Calculated properties

Within DFT-PBEsol, In4AlNSb4 [R3m] is found to have a density of states N(E) averaged over approximately E_F ± 0.2 eV of 0.198 states/eV per atom. Within DFT-r2SCAN, La2YPd4Ge3 [P-4m2] is found to have a lanthanum 5d density of states at the Fermi energy per eV per lanthanum atom of 1.01, a lanthanum 4f density of states at the Fermi energy per eV per lanthanum atom of 0.13, an yttrium 4d density of states at the Fermi energy per eV per yttrium atom of 0.81, a palladium 4d density of states at the Fermi energy per eV per palladium atom of 0.36, a germanium 4s density of states at the Fermi energy per eV per germanium atom of 0.040 and a germanium 4p density of states at the Fermi energy per eV per germanium atom of 0.71. Holes in K2PtC2 [P-3m1] was studied in HSE06 + SOC, where its (PF/τ)_max (300 K) equals 69 ×10¹⁰ W/(m K² s), its (PF/τ)_max (600 K) equals 100 ×10¹⁰ W/(m K² s) and its (PF/τ)_max (900 K) equals 120 ×10¹⁰ W/(m K² s). Within DFT-r2SCAN, Ti3MoRe2 [Cmmm] is found to have a bulk modulus of 217 GPa. Within DFT-PBEsol, CuGaSTe [I2_12_12_1] is found to have a bulk modulus of 68 GPa. Zn2CrN3 [Cmc2_1] was studied in DFT-r2SCAN, where its single-crystal elastic constant C44 equals 59.3 GPa, its single-crystal elastic constant C55 equals 60.1 GPa and its single-crystal elastic constant C66 equals 62.9 GPa. 1L-YOI/1L-WSeTe was studied in r²SCAN+rVV10 with HSE06 band edges, where its conduction band offset (YOI relative to WSeTe) equals 0.694 eV. InAl2P2Sb [Cm] (+2.4% uniaxial strain along [100]) was studied in DFT-r2SCAN, where its distance from antimony to the furthest atom in its first coordination sphere equals 2.838 Å and its average transverse strain equals -0.502 %. Within DFT-HSE06, SrRhPuO6 [P-31c] is found to have a computed E_g^dir of 1.91 eV. CuGa3As2Te2 [P-4m2] was studied in r²SCAN+rVV10 and r²SCAN, where its electron–LO-phonon coupling constant α_e equals 0.051, its conduction-band polaron binding energy equals 1.5 meV, its polaronic electron mass equals 0.051 m₀, its α_h equals 0.129, its hole polaron binding energy equals 3.9 meV and its h⁺ polaron eff. mass equals 0.32 m₀. Within r²SCAN+rVV10, VMoS4F [P-1] is found to have a density of 4.04 g/cm^3, a decomposition energy ΔE_d (compound minus competing phases) of 89 meV/atom, a cohesion energy of 4.72 eV atom⁻¹ and a DOS at the Fermi level of 0.27 per eV per atom. C7H6CuIN4 [C2] was studied in r²SCAN+rVV10, where its conduction-band effective mass equals 9.30 m₀. LiUI4Br2 [C2/m] was studied in r²SCAN+rVV10, where its magnetic moment equals 0.00 μB per atom. Within rev-vdW-DF2, LaCuIrGe2(1 0 0) [I-4m2] (8.3 Å thick) (remark: doubtful: it includes the strain energy of another functional's geometry) is found to have a surface energy of 1.27 J/m2. Ca2FeSbO6 [I4/m] was studied in r²SCAN+U, where its cell volume per atom equals 11.7 A^3/atom. Within DFT-r2SCAN, Fe2P-type Pd2Ge (-1% (0001) biaxial strain) is found to have a lowest q = 0 optical phonon frequency ν_opt (minus sign if imaginary) of 55.93 cm^-1. Within DFT-HSE06, Zr3In2N2 [R-3m] is found to have a computed E_gap of 0.00 eV. Within DFT-r2SCAN, Ca6PtAu [Amm2] is found to have a computed band gap including spin-orbit coupling of 0.00 eV. Within dielectric-dependent PBE0, GaN with an a-Mg0.8Si0.2O0.87N0.22 overlayer (remark: a learned potential made the glass) is found to have a computed E_g of the dielectric of 4.838 eV. Within r²SCAN+rVV10, AuCN [P6mm] is found to have a root-mean-square displacement of gold along the c axis at 298 K of 0.092 Å, an Au RMS displacement ⊥ c at 298 K of 0.156 Å, a root-mean-square displacement of carbon along the c axis at 298 K of 0.095 Å, a C RMS displacement ⊥ c at 298 K of 0.153 Å, a root-mean-square displacement of nitrogen along the c axis at 298 K of 0.094 Å and a N RMS displacement ⊥ c at 298 K of 0.166 Å. ordered In0.25Ga0.75P0.25Sb0.5As0.25 [Pmm2] ([001] axis strained by -3%, remaining dimensions unchanged) was studied in SevenNet-l3i5 (machine-learned potential) (remark: without LO-TO splitting), where its highest-frequency Γ mode without LO–TO splitting equals 328 cm^-1. Co4SbAs3 [Pm] was studied in r²SCAN + SOC, where its magnetic anisotropy energy density equals 0.067 MJ/m³ and its magnetocrystalline anisotropy energy equals 0.012 meV per magnetic atom. MgPt3 [Cmmm] was studied in DFT-r2SCAN, where its cell volume per atom equals 15.2 A^3/atom. In experiments on MgPt3 (P4/mmm), the volume is 14.00 Å³/atom (diffraction). Within GAM, Pt2CuAl [Fm-3m] is found to have a lowest q = 0 optical phonon frequency ν_opt (minus sign if imaginary) of 128.9 cm^-1. Within PET-OMat-S (machine-learned potential), Rb3TaSeTe3 [R3m] (remark: without LO-TO splitting) is found to have a highest-frequency Γ mode without LO–TO splitting of 273 cm^-1. KSr2TaO5 [Immm] was studied in DFT-r2SCAN, where its ratio of bulk to shear moduli (K/G) equals 2.07, its compressional wave velocity equals 5.61 km s⁻¹, its speed of sound (transverse waves) equals 3.04 km s⁻¹, its average sound velocity equals 3.39 km s⁻¹, its T_D equals 402 K and its κ_min equals 1.0 W m-1 K-1. Within DFT-r2SCAN, a neutral scandium vacancy (13-fold site) in Sc3Co2Ga [P4/mmm] (24-site supercell) (remark: doubtful) is found to have a total spin moment per cell of 2.957 μ_B. Within r²SCAN + SOC, C6H4O2NCl [P-1] is found to have a SOC-induced valence-band spin splitting of 0.00 meV, a valence-band spin-splitting coefficient α of 0.00 eV Å, an energy separation of the spin-split conduction bands of 0.00 meV and a conduction-band spin-splitting coefficient α of 0.00 eV Å. Within DFT-r2SCAN, Y4Ni4Ga [C2/m] is found to have a first-neighbor distance r(Ni–Ni) of 2.44 Å, a nearest-neighbour Ni–Ga distance of 2.45 Å and a nearest-neighbour Y–Ni distance of 2.85 Å. Within r²SCAN with HSE06 band edges, Mn on In's site in InAlN2 [Pmc21] (in equilibrium with the phases into which the crystal would decompose) is found to have a defect formation energy at the valence band maximum (q = -1) of 2.98 eV. NaCaAs3O9 [P-1] was studied in r²SCAN+rVV10, where its formation enthalpy equals -1.81 eV atom⁻¹. SrLaAsSe [R3m] (evaluated at temperature T = 600 K) was studied in r²SCAN+rVV10, where its frequency at 50% cumulative lattice thermal conductivity for 100 nm grains equals 73 cm^-1 and its frequency at 90% cumulative lattice thermal conductivity for 100 nm grains equals 113 cm^-1.